First-principles data

Task: estimate the r²SCAN result for CaPb₂SbBr₂Cl (P4/mmm, no. 123).
Answer: lowest optical phonon frequency at Γ (imaginary shown as negative) 20.90 cm⁻¹

Task: estimate the r2SCAN+rVV10 result for Ba2PdPH (P21/m).
Answer: effective mass of electrons at an angle of 10° to the crystallographic c axis 0.52 m_e, electron effective mass along b 0.77 m_e and electron effective mass at 10° from the normal to the bc plane 0.85 m_e

Task: estimate the r²SCAN result for Zn₂VO₇P (Cm, no. 8).
Answer: highest longitudinal piezoelectric constant e 2.67 C/m2, largest longitudinal piezoelectric charge coefficient 52.5 pC/N, highest shear-mode piezoelectric charge coefficient 62.7 pC/N, absolute value of the hydrostatic piezoelectric charge coefficient 19.8 pC/N, maximum longitudinal piezoelectric voltage coefficient 152 mV m/N and largest squared thickness coupling factor 23.2 %

Task: estimate the r2SCAN+SOC result for Hf substituting for Y in CaYIn6 (P4/mmm) (1 in 4) (remark: doubtful: it includes the strain energy of another functional's geometry).
Answer: energy of substitution 1.6 eV

Q: What does HSE06 with r2SCAN's spin-orbit shift give for a vertical GaGeTe/HfSeS heterostructure of monolayers?
A: The calculated Eg(HfSeS) is 1.411 eV and the calculated Eg(GaGeTe) is 1.585 eV.

Q: What does r²SCAN give for Ga₄MnZnS₈ (C2, no. 5)?
A: The average Bader volume per Zn atom is 13.4 Å3, the average Bader volume per Mn atom is 13.9 Å3, the average Bader volume per Ga atom is 12.5 Å3 and the average Bader volume per S atom is 27.8 Å3.

Task: estimate the r²SCAN result for Ti4In2C (I41/amd).
Answer: largest site-resolved magnetic moment 0.34 μ_B, saturation magnetization 0.15 T, magnitude of the spin polarisation of the Fermi-level density of states 34 % and energy advantage of parallel spin alignment over the best alternative arrangement 7 meV per magnetic atom

Task: estimate the r²SCAN result for ZrIr6Al5 (Cmmm).
Answer: E_f -1.0 eV per atom

Task: estimate the r2SCAN+rVV10 result for a configurationally random alloy of ZrSe₂.₂₅S₀.₇₅ (P2₁/m, no. 11).
Answer: V/N 23 Å³/atom

Q: What does r²SCAN give for the (10-10) surface of YMgAg (P-62m) (ending in Y over Ag)?
A: The vacuum work function is 3.2 eV.

Q: What does r²SCAN give for Fe₅Ge₂B (I4/mcm, no. 140) (remark: the magnetic order is undecided)?
A: The largest site-resolved magnetic moment is 2.40 μ_B, the saturation magnetization is 1.43 T, the magnitude of the spin polarisation of the Fermi-level density of states is 45 % and the energy advantage of parallel spin alignment over the best alternative arrangement is 1 meV per magnetic atom.

Task: estimate the r²SCAN result for AmNa₈Si₆O₁₈ (R3̄m, no. 166).
Answer: electron density-of-states effective mass 11 m_e, effective density of states at the conduction band edge at 300 K 8.6e+20 per cm³, ΔE to next CB (same spin) 0.00 eV, spin splitting between the conduction band edges 1.89 eV, mh 18 m_e and hole density-of-states effective mass 10 m_e

Task: estimate the r²SCAN result for WNbTa₂ (P4/mmm, no. 123).
Answer: Ta 5d PDOS per atom integrated over occupied states 4.0, band center ε_5d − EF of occupied Ta states -1.86 eV, Nb 4d PDOS per atom integrated over occupied states 4.3, band center ε_4d − EF of occupied Nb states -1.80 eV, W 5d PDOS per atom integrated over occupied states 5.0 and band center ε_5d − EF of occupied W states -1.93 eV

Q: What does r²SCAN give for TaY₂LaO₇ (Cmcm, no. 63) (T = 600 K)?
A: The 100 × F_cubic/F_harmonic at classical thermal displacements is 20, the four-phonon share of heat-carrying phonon scattering in per cent is 12 and the wave-like tunneling share of κL in percent is 30.

Q: What does r²SCAN give for MgSc2HfO6 (R3)?
A: The elastic stiffness constant C11 is 315 GPa, the elastic stiffness constant C12 is 146 GPa, the elastic stiffness constant C13 is 104 GPa, the elastic stiffness constant C33 is 258 GPa, the elastic stiffness constant C44 is 84.9 GPa and the elastic stiffness constant C14 is 13.4 GPa.

Q: What does HSE06 give for Fe₂K₉S₇ (P2₁3, no. 198)?
A: The calculated smallest direct band-gap energy Eg,dir is 2.92 eV.

Task: estimate the r²SCAN result for chalcopyrite MgSiN₂ (remark: signs depend on the cell's orientation).
Answer: Pockels coefficient r63 0.96 pm/V and Pockels coefficient r41 0.43 pm/V

Q: What does HSE06 + SOC give for hole-type charge carriers in scheelite-type ReAgO₄?
A: The thermoelectric power at 600 K and a carrier density of 1e+18 cm⁻³ is 835 μV K⁻¹, the thermoelectric power at 600 K and a carrier density of 1e+19 cm⁻³ is 637 μV K⁻¹, the thermoelectric power at 600 K and a carrier density of 1e+20 cm⁻³ is 438 μV K⁻¹ and the thermoelectric power at 600 K and a carrier density of 1e+21 cm⁻³ is 239 μV K⁻¹.

Q: What does PET-MAD-S 1.6 (machine-learned potential) give for Ga2Te5 (I4/m) (-1.2% biaxial strain in the (001) plane)?
A: The mean phonon thermal conductivity κph at a temperature of 300 K is 2.954 W/(m·K), the basal-plane (⊥ c) lattice thermal conductivity at T = 300 K is 2.519 W/(m·K), the c-axis lattice thermal conductivity at 300 K is 3.825 W/(m·K) and the isotropic average of the lattice thermal conductivity tensor at 300 K in the absence of isotopic disorder is 3.014 W/(m·K).

Task: estimate the r²SCAN result for SnHgNa₂Cl₆ (R3, no. 146).
Answer: crystal density 3.604 g/cm³, average nearest-neighbour interatomic distance 2.712 angstrom, unit-cell parameter a 6.983 angstrom, c-axis lattice parameter 18.92 angstrom and avg. NN distance at the Hg site (6 neighbors) 2.708 angstrom

Q: What does r2SCAN+rVV10 give for K₂RbGeSe₃ (C2/m, no. 12)?
A: The electron density-of-states effective mass is 1.1 m_e, the effective density of states at the conduction band edge at 300 K is 2.9e+19 per cm³, the ΔE to next CB is 0.96 eV, the mh is 1.5 m_e, the hole density-of-states effective mass is 2.6 m_e and the valence-band effective DOS at 300 K is 1.1e+20 per cm³.

Q: What does HSE06+BSE give for LaAsO₃ (R3m, no. 160) (remark: doubtful)?
A: The binding energy Eb of the lowest-energy direct exciton is 1.094 eV, the excitation energy of the lowest-lying bright excitonic state is 4.413 eV and the refractive index at 589 nm including excitonic effects is 1.930.

Task: estimate the vdW-DF-C09 result for ZnLaCa (I4mm, no. 107) ([100] axis strained uniaxially by +1.6%).
Answer: DOS within ~0.2 eV of EF 0.797 states/eV per atom, avg. Fermi velocity vF 3.057 10⁵ m/s, elastic strain energy 1.345 meV atom⁻¹ and σ_uniaxial (tensile > 0) 0.750 GPa

Q: What does r²SCAN give for GaIn₂Ti₅ (I4/mmm, no. 139)?
A: The d ln M/d ln V is 2.40 and the hydrostatic bulk modulus is 105 GPa.

Task: estimate the r²SCAN result for Zn₁₁PdBa (C2/m, no. 12).
Answer: volume-normalized absorption cross section of a small nanosphere in water (400–700 nm) 12 μm²/μm³ and volume-normalized absorption cross section of a small nanosphere in water (700–1350 nm) 3.1 μm²/μm³

Task: estimate the r²SCAN result for BaAg2Ga (R-3m).
Answer: resistivity × MFP, worst axis 77.7 ×10⁻¹⁶ Ω m²

Task: estimate the r2SCAN+rVV10 result for Ge₂S₃ (C2/m, no. 12).
Answer: crystal density 3.09 g/cm³, E_hull (compound itself excluded from the hull) 54 meV atom⁻¹ and atomisation energy per atom 3.78 eV per atom

Task: estimate the r²SCAN result for SnRhTi (P6̄2m, no. 189).
Answer: L* 79, colour parameter a* 0.00, yellowness (b*) 3 and chroma in the CIE L*a*b* colour space 3

Q: What does HSE06+BSE give for an atomically thin sheet of BSe?
A: The binding energy Eb of the lowest-energy direct exciton is 0.833 eV and the excitation energy of the lowest-lying bright excitonic state is 3.231 eV.

Task: estimate the r2SCAN+rVV10 result for Bi₄AuPd (I4/mcm, no. 140).
Answer: ωp 4.32 eV, RMS Fermi velocity 6.68 ×10⁵ m/s, ρλ 18.6 ×10⁻¹⁶ Ω m², minimum plasma energy ħω_p 4.29 eV, plasma frequency along the direction where it is highest 4.36 eV and ρ × λ (best axis) 18.5 ×10⁻¹⁶ Ω m²

Q: What does B3LYP give for ZnMgO₂ (P4/mmm, no. 123) ([110] axis strained uniaxially by -3%)?
A: The calculated min. direct gap is 5.126 eV.
In the lab, ZnMgO2 (alloy, P63mc) shows a band gap of 4.5 eV (film).

Q: What does r²SCAN give for Ag₂SbBS₄ (Pmn2₁, no. 31)?
A: The S 3p PDOS per atom integrated over occupied states is 4.6 and the centre of gravity of the occupied S 3p states with respect to the top of the valence band is -3.31 eV.